Simulation summary

MEAM (force field) run on CoNi5 in P2/m finished: volume = 11.0 Å³ per atom
optB88-vdW run on V2In in I4/mmm, uniaxial strain ε = -1.5% along [001] finished: volume = 16.0 Å³ per atom
HSE06+D3 run on NaCl-type CaSe finished: volume = 24.8 Å³ per atom
PET-OMat-S (machine-learned potential) run on Mn3Fe3PtNi in P4mm finished: volume = 11.9 Å³ per atom
r2SCAN+rVV10 run on Cr2Te2BrI in Pmm2, spin polarization neglected finished: volume = 26.0 Å³ per atom
r2SCAN meta-GGA run on monoclinic Rb2KScF6 finished: volume = 18.2 Å³ per atom [observed: volume = 18.16 Å³/atom (150 K, diffraction)]
Tersoff (force field) run on 8H-SiC in P63mc, +1.5% uniaxial strain along [1-100] finished: volume = 10.5 Å³ per atom [observed: unstrained SiC (8-layer polytype, P63mc): volume = 10.34 Å³/atom (diffraction)]
DFT (PBEsol) run on ScZrS in P4/nmm finished: volume = 19.5 Å³ per atom
DFT-LDA run on AgYAl in P63/mmc finished: volume = 20.2 Å³ per atom
r2SCAN meta-GGA run on Ag3Cu2F9 in R-3c finished: volume = 12.0 Å³ per atom
r2SCAN+SOC run on K3AuC4N4 in R3c finished: volume = 20.0 Å³ per atom
DFT-LDA run on Al2SiSe in I-42d finished: volume = 22.8 Å³ per atom
DFT (PBEsol) run on B1 MgO finished: volume = 9.3 Å³ per atom [observed: volume = 9.33 Å³/atom (diffraction)]
DFT (PBEsol) run on Cu3VSe2Te2 in Cmm2, ordered Cmm2 structure finished: volume = 22.8 Å³ per atom
r2SCAN meta-GGA run on ScNb2MoC3H in R3m finished: volume = 11.0 Å³ per atom
r2SCAN+rVV10 run on Ca2Ge2Bi in Cmmm finished: volume = 25.6 Å³ per atom
r2SCAN meta-GGA run on La2ZnN2 in I4/mmm finished: volume = 18.1 Å³ per atom
r2SCAN meta-GGA run on Fe3Pd12Au in P4/mmm finished: volume = 14.7 Å³ per atom
revPBE0 run on BaAgAuF6 in C2 finished: volume = 20.3 Å³ per atom
r2SCAN meta-GGA run on MnZr3N5 in Cm finished: volume = 13.4 Å³ per atom
r2SCAN meta-GGA run on Pt14CuGe in P2/m finished: volume = 15.1 Å³ per atom
DFT (PBEsol) run on InAl2N3 in I-4m2, at 20 GPa finished: volume = 10.9 Å³ per atom
r2SCAN meta-GGA run on CdZnHg2Se3Te in Cm finished: volume = 29.1 Å³ per atom
r2SCAN meta-GGA run on Au4Ga3 in I4/mmm finished: volume = 17.4 Å³ per atom
r2SCAN meta-GGA run on MgPd4Zn5 in P4/mmm finished: volume = 14.5 Å³ per atom
rVV10 run on C5H5ClIAs in P21/m finished: volume = 16.2 Å³ per atom